{"compound": "Sr2GaNbO6", "space_group": "I4/m", "system": "at 300 K", "method": "r2SCAN", "heat capacity at constant volume (Cv) [MJ/(m³ K)]": 2.71, "cubic force at classical thermal amplitudes (% of harmonic)": 13}
{"compound": "lanthanum copper germanide LaCuGe2", "space_group": "Cmcm, No. 63", "method": "r2SCAN", "remark": "metallic, and in good metals electrons carry most of the heat", "electronic thermal conductivity LσT at 300 K (Wiedemann–Franz) [W/(m K)]": 20, "B/G ratio": 1.88, "longitudinal acoustic velocity [km s⁻¹]": 4.58, "shear wave velocity [km s⁻¹]": 2.56, "mean sound speed [km s⁻¹]": 2.85, "Debye temperature TD [K]": 312, "amorphous limit of the lattice thermal conductivity [W/(m K)]": 0.73}
{"compound": "Sr3O(CO4)", "space_group": "I4/mcm", "system": "holes", "method": "r²SCAN with spin–orbit coupling", "peak τ-scaled power factor σS²/τ at 300 K under the constraint abs(S) ≥ 100 μV K⁻¹ [×10¹⁰ W/(m K² s)]": 17}
{"compound": "scandium indium iridium oxide ScInIrO6", "space_group": "P-31c, No. 163", "method": "r2SCAN", "bulk modulus B0 [GPa]": 167}
{"compound": "Rb2KIrF6", "space_group": "C2/m", "method": "r2SCAN", "Bader volume averaged over Rb sites [Å^3]": 26.5, "Bader volume averaged over K sites [Å^3]": 17.7, "Bader volume averaged over Ir sites [Å^3]": 13.8, "Bader volume averaged over F sites [Å^3]": 15.6}
{"compound": "Cu2MnS3", "space_group": "Fdd2", "method": "r2SCAN", "remark": "metallic, and in good metals electrons carry most of the heat", "B/G ratio": 4.10, "longitudinal acoustic velocity [km s⁻¹]": 4.91, "shear wave velocity [km s⁻¹]": 2.11, "mean sound speed [km s⁻¹]": 2.38, "Debye temperature TD [K]": 269, "amorphous limit of the lattice thermal conductivity [W/(m K)]": 0.73}
{"compound": "AgCuFe2O4", "space_group": "P-6m2", "method": "r²SCAN+U and HSE06", "11 component of the elastic stiffness tensor in Voigt notation [GPa]": 222, "12 component of the elastic stiffness tensor in Voigt notation [GPa]": 82.4, "13 component of the elastic stiffness tensor in Voigt notation [GPa]": 105, "33 component of the elastic stiffness tensor in Voigt notation [GPa]": 433, "44 component of the elastic stiffness tensor in Voigt notation [GPa]": 15.5}
{"compound": "magnesium cobalt manganese oxide MgCo5MnO12", "space_group": "P1, No. 1", "method": "r²SCAN+U+rVV10", "energy cost of exfoliation per unit area (ΔE_exf) [meV Å⁻²]": 25.2, "exfoliation energy per atom [meV atom⁻¹]": 27, "vacuum level difference between the two sides of the monolayer [eV]": 0.22, "net magnetisation M of the isolated layer [μB per formula unit]": 2, "layer thickness between outermost atomic planes [angstrom]": 6.74}
{"compound": "Sr2MnN3", "space_group": "P-1", "method": "HSE06", "clamped-ion dielectric permittivity ε(∞)": 5.96, "RI": 2.44, "double refraction": 0.396, "reflectance R (hν < Eg)": 0.175, "electronic polarizability αe [Å³ per formula unit]": 13.8}
{"compound": "double perovskite tricalcium tungstate", "experimental value": "band gap 3.6 eV (powder, diffuse reflectance)", "method": "GW (G0W0 from r²SCAN)", "calculated VBM–CBM gap [eV]": 5.29}
{"compound": "BaLaAgO3", "space_group": "P21/m", "method": "r2SCAN", "rms displacement of Ag along the a axis at 298 K [angstrom]": 0.156, "rms vibrational amplitude of Ag in the b direction at 298 K [angstrom]": 0.151, "√⟨u_c²⟩ of Ag at 298 K [angstrom]": 0.103, "rms displacement of Ba along the a axis at 298 K [angstrom]": 0.116, "rms vibrational amplitude of Ba in the b direction at 298 K [angstrom]": 0.101, "√⟨u_c²⟩ of Ba at 298 K [angstrom]": 0.153}
{"compound": "half-Heusler YPdSb", "method": "r2SCAN", "vibrational Helmholtz free energy at 50 K [meV atom⁻¹]": 24, "vibrational Helmholtz free energy at 100 K [meV atom⁻¹]": 19, "vibrational Helmholtz free energy at 200 K [meV atom⁻¹]": -4, "vibrational Helmholtz free energy at 298 K [meV atom⁻¹]": -38, "vibrational Helmholtz free energy at 600 K [meV atom⁻¹]": -187, "vibrational Helmholtz free energy at 1000 K [meV atom⁻¹]": -444}
{"compound": "Bi3B5O12", "space_group": "Pnma", "system": "N on O's site, site 4c at 0.28 0.25 0.55", "method": "r²SCAN+rVV10 with HSE06 band edges", "zero-phonon transition energy for electron capture by the q = 0 defect [eV]": 3.38, "lattice relaxation energy for electron capture by the 0 charge state [eV]": 1.19, "avg. phonon energy (e⁻ capture at q = 0) [meV]": 86, "classical CC-diagram barrier to nonradiative electron trapping by a defect of charge 0 [eV]": 1.00, "vertical emission energy for radiative electron capture by the 0 state [eV]": 2.19, "emission linewidth at 300 K for electron capture by the 0 charge state [eV]": 0.78}
{"compound": "Cs2Li2HfPo4", "space_group": "C222", "method": "r²SCAN+rVV10", "formation energy per atom [eV/atom]": -0.99}
{"compound": "intermetallic Sr3Pt", "space_group": "P312, No. 149", "system": "La replacing Sr, sublattice concentration 1/18", "method": "PBEsol", "ΔE_sub [eV]": 0.14}
{"compound": "strontium magnesium silicide SrMg3Si2", "space_group": "Pn-3m, No. 224", "method": "PBEsol", "bulk modulus B0 [GPa]": 44}